Task: estimate the r2SCAN+rVV10 result for TeO<sub>3</sub> (C2/m, no. 12).
Answer: modulus of elasticity in shear 30.8 GPa, E 79.0 GPa, negative ratio of transverse to axial strain 0.28, D<sub>calc</sub> 5.39 g cm⁻³, bulk modulus (K) 34.5 GPa and universal anisotropy 5.9
In experiments on TeO3 (amorphous), the density is 5075 kg/m³.

Task: estimate the r2SCAN result for Y2V2Si2C (C2/m).
Answer: modulus of elasticity in shear 78.2 GPa, E 193 GPa, negative ratio of transverse to axial strain 0.24, D<sub>calc</sub> 4.86 g cm⁻³, bulk modulus (K) 121 GPa and universal anisotropy 0.38

Task: estimate the r2SCAN result for BeB<sub>11</sub>C<sub>3</sub> (Cm, no. 8).
Answer: modulus of elasticity in shear 231 GPa and E 528 GPa

Task: estimate the r2SCAN result for InCa (I4/mmm, no. 139).
Answer: modulus of elasticity in shear 24 GPa and E 60 GPa

Task: estimate the r2SCAN result for Y2NiIr (P21/m).
Answer: modulus of elasticity in shear 35 GPa and E 93 GPa

Task: estimate the r2SCAN result for In<sub>3</sub>HfMg<sub>2</sub> (Cmmm, no. 65).
Answer: modulus of elasticity in shear 42 GPa and E 104 GPa

Task: estimate the r2SCAN result for Zn<sub>4</sub>Pt<sub>3</sub>Rh (P4/mmm, no. 123).
Answer: modulus of elasticity in shear 58.1 GPa, E 159 GPa, negative ratio of transverse to axial strain 0.37, D<sub>calc</sub> 14.2 g cm⁻³, bulk modulus (K) 198 GPa and universal anisotropy 3.0

Q: What does r2SCAN give for DyPdCd2 (Cmcm)?
A: The modulus of elasticity in shear is 30 GPa and the E is 81 GPa.

Q: What does r2SCAN give for SrMgGa (C2/m)?
A: The modulus of elasticity in shear is 19.6 GPa, the E is 48.7 GPa, the negative ratio of transverse to axial strain is 0.24, the D<sub>calc</sub> is 3.60 g cm⁻³, the bulk modulus (K) is 29.2 GPa and the universal anisotropy is 2.1.

Q: What does r2SCAN+U give for Cr<sub>2</sub>SiO<sub>4</sub> (Fddd, no. 70)?
A: The modulus of elasticity in shear is 67.2 GPa, the E is 169 GPa, the negative ratio of transverse to axial strain is 0.26, the D<sub>calc</sub> is 4.23 g cm⁻³, the bulk modulus (K) is 90.0 GPa and the universal anisotropy is 2.1.
Experiment gives it a bulk modulus of 94.7 GPa (single crystal, high-pressure single-crystal X-ray diffraction to 9.2 GPa).

Q: What does r2SCAN+U give for V<sub>2</sub>Tb<sub>2</sub>O<sub>7</sub> (Fd-3m, no. 227)?
A: The modulus of elasticity in shear is 97 GPa and the E is 254 GPa.

Task: estimate the r2SCAN result for Rh<sub>6</sub>NbZr (P6<sub>3</sub>/mmc, no. 194).
Answer: modulus of elasticity in shear 129 GPa, E 330 GPa, negative ratio of transverse to axial strain 0.28, D<sub>calc</sub> 11.2 g cm⁻³, bulk modulus (K) 252 GPa and universal anisotropy 0.10

Q: What does r2SCAN give for rock-salt TiC (Fm-3m, no. 225)?
A: The modulus of elasticity in shear is 193 GPa and the E is 466 GPa.
Measurements on it find a shear modulus of 182 GPa (cubic, polycrystal, 293 K, isotropic average from single-crystal data) and a Young's modulus of 460 GPa (sound velocity).

Q: What does r2SCAN+rVV10 give for TeSe<sub>2</sub> (P1, no. 1)?
A: The modulus of elasticity in shear is 9.4 GPa, the E is 24.3 GPa, the negative ratio of transverse to axial strain is 0.29, the D<sub>calc</sub> is 5.18 g cm⁻³, the bulk modulus (K) is 17.8 GPa and the universal anisotropy is 2.0.

Q: What does r2SCAN give for MgCa<sub>8</sub>Sr<sub>4</sub> (C2/m, no. 12)?
A: The modulus of elasticity in shear is 7.6 GPa, the E is 19.6 GPa, the negative ratio of transverse to axial strain is 0.30, the D<sub>calc</sub> is 1.96 g cm⁻³, the bulk modulus (K) is 16.0 GPa and the universal anisotropy is 5.9.

Q: What does r2SCAN give for PdSc (Pm-3m, no. 221)?
A: The modulus of elasticity in shear is 40 GPa and the E is 109 GPa.